Computed values

- Co5Rh in Cmmm: r²SCAN Vzz(Rh) -1.06 ×10²¹ V/m², η of the EFG at Rh 0.50
- orthorhombic CsO (010) with a trigonal Ag2BaS2 (0001) overlayer: r²SCAN+rVV10 work of separation 0.60 J/m², shortest nearest-neighbour distance across the interface 2.31 Å, dipole potential step across the interface 0.97 eV
- ordered Rb2Cd0.5Zn0.5Sn in C2/m: GGA-PBEsol mean atomic volume 39.0 Å3/atom
- yttrium scandium tin boride YSc2SnB in P4/mmm: r²SCAN ratio of absorption cross-section to particle volume for a small sphere suspended in water at wavelengths of 400 to 700 nm 11 μm²/μm³, ratio of absorption cross-section to particle volume for a small sphere suspended in water at wavelengths of 700 to 1350 nm 4.2 μm²/μm³
- Ga7BN8 in Cm: r²SCAN (remark: signs depend on the cell's orientation) linear EO (Pockels) coefficient r53 0.28 pm/V, linear EO (Pockels) coefficient r33 0.19 pm/V, linear EO (Pockels) coefficient r51 -0.07 pm/V, linear EO (Pockels) coefficient r13 -0.01 pm/V
- ordered Ga0.75Al0.25N in P-43m, gallium vacancy, growth conditions giving the lowest defect formation energy: r²SCAN with HSE06 band edges (remark: further charges may be stable) E_f(q = +3, EF = E_VBM) 5.21 eV, E_f(q = +2, EF = E_VBM) 6.19 eV, E_f(q = 0, EF = E_VBM) 7.13 eV, E_f(q = -1, EF = E_VBM) 8.92 eV, E_f(q = -2, EF = E_VBM) 11.18 eV, E_f(q = -3, EF = E_VBM) 14.12 eV
- intermetallic Pd3Ag6Sn2Bi in P3m1: GGA-PBEsol theoretical energy gap 0.00 eV
- intermetallic Mg6Pt5Zn in P2/m: r²SCAN Fermi-level density of states 0.27 per eV per atom
- europium zirconium sulfide Eu5Zr3S12 in P-62m: r²SCAN ρ 5.06 g/cm³
- lanthanum scandium nickel silicide LaScNi2Si2 in P-3m1: r²SCAN bulk resistivity at room temperature 32.0 μΩ-cm
- rubidium iridium telluride RbIrTe2 in P-3m1: GGA-PBEsol reciprocal of the direction-averaged inverse hole effective mass 1.133 mₑ, G_VRH 28.12 GPa, Hill Young's modulus EH 71.10 GPa, single-crystal elastic constant C11 110.0 GPa, single-crystal elastic constant C12 37.49 GPa
- intermetallic MnNi2Pd in P4/mmm: r²SCAN per-atom electron population of the occupied Mn(3d) states 5.6, barycentre of the filled part of the Mn 3d band referenced to the Fermi energy -2.55 eV, per-atom electron population of the occupied Ni(3d) states 8.8, barycentre of the filled part of the Ni 3d band referenced to the Fermi energy -1.86 eV, per-atom electron population of the occupied Pd(4d) states 9.3, barycentre of the filled part of the Pd 4d band referenced to the Fermi energy -3.54 eV
- Sb8Te9 in R-3m: r²SCAN mean atomic volume 33.8 Å3/atom; vs experiment: volume = 31.85 Å³/atom (293 K, diffraction)
- scandium arsenide Sc2As in P-62m: GAM DOS within ~0.4 eV of EF 1.013 states/eV per atom
- BiSb4Te7 in P-3m1: r²SCAN, from the Fermi surface average plasma frequency ωp 3.22 eV
- MgCrV(PO4)2F2 in P-1, at 300 K: r²SCAN+U ω at 50% κph accumulation 100 cm^-1, ω at 90% κph accumulation 253 cm^-1
- calcium titanium oxide Ca3Ti2O7 in I4/mmm: r²SCAN elastic modulus c11 320 GPa, elastic modulus c12 79.9 GPa, elastic modulus c13 101 GPa, elastic modulus c33 302 GPa, elastic modulus c44 89.5 GPa, elastic modulus c66 90.4 GPa
- CsBeH3 in C2/m: r²SCAN convex hull distance ΔE_hull 0.0 meV/atom, cohesive energy of the solid 2.62 eV per atom, ρ 2.84 g/cm³
- potassium zinc tin arsenide K2Zn3SnAs4 in Cm: r²SCAN+rVV10 distance between the nearest zinc and arsenic atoms 2.39 Å, distance between the nearest tin and arsenic atoms 2.61 Å, distance between the nearest potassium and arsenic atoms 3.23 Å
- lead titanium tin oxide Pb2TiSnO6 in R3: DD-r²SCANH with spin-orbit coupling theoretical energy gap 3.94 eV
- alpha-TeO2 in P41212: GGA-PBEsol mean atomic volume 14.4 Å3/atom; vs experiment: volume = 14.66 Å³/atom (diffraction)
- barium lanthanum fluoride Ba4La3F17 in P1, native lanthanum interstitial: r²SCAN with HSE06 band edges E(3+/2+) - E_VBM 6.01 eV, E_CBM - E(3+/2+) 2.26 eV
- V2GaC MAX phase, +3% (0001) biaxial strain: r²SCAN (remark: doubtful) minimum optical phonon frequency ω_min at the Γ point (imaginary modes negative) 99.86 cm^-1
- sodium lithium selenide NaLiSe in Pnma: r²SCAN shifted to the HSE06 gap photon energy at which the direct absorption coefficient reaches 1 μm⁻¹ 3.56 eV, theoretical E_onset − Eg 0.07 eV, photon energy at which the direct absorption coefficient reaches 10 μm⁻¹ 4.49 eV, α at 589 nm (direct transitions only) 0.00 per μm, ideal PCE at 0.5 μm absorber thickness (direct transitions only) 1.1 %
- intermetallic Pd4Cu3In2 in C2/m, (001) slab, t_film = 15.9 Å: r²SCAN+SOC WF 4.39 eV
- zincblende AlN, phosphorus-for-nitrogen substitution: r²SCAN with HSE06 band edges (remark: further charges may be stable) number of unpaired spins in charge state +4 0.00, number of unpaired spins in charge state +2 2, number of unpaired spins in charge state +1 1, number of unpaired spins in charge state 0 0.00
- A15 Nb3Al, 3 GPa: PBEsol+DMFT long-time d-shell moment in the paramagnet (maximum over sites) 0.196 Bohr magnetons, maximum short-time (τ = 0) d-shell moment 1.742 Bohr magnetons, quasiparticle mass enhancement 1.130
- Ca6Mg2CN in P4/mmm, superlattice with 1/1 periodicity: LAK DOS within ~0.4 eV of EF 0.809 states/eV per atom
- ZnAu2Al in P63/mmc: HISS+SOC mean atomic volume 16.9 Å3/atom
- film of cubic LuNiSb (110) on tetragonal CuGaS2 (110): r²SCAN+rVV10 with HSE06 band edges valence band offset ΔEv (positive if lower in CuGaS2) 1.06 eV, conduction band offset ΔEc (positive if lower in CuGaS2) -0.778 eV
- barium praseodymium osmium oxide Ba2PrOsO6 in Fm-3m: r²SCAN spacing between the uppermost valence band and the next one of like spin 0.30 eV
- Re/Ge (110) interface: r²SCAN with HSE06 band edges n-SBH 0.388 eV, p-SBH 0.264 eV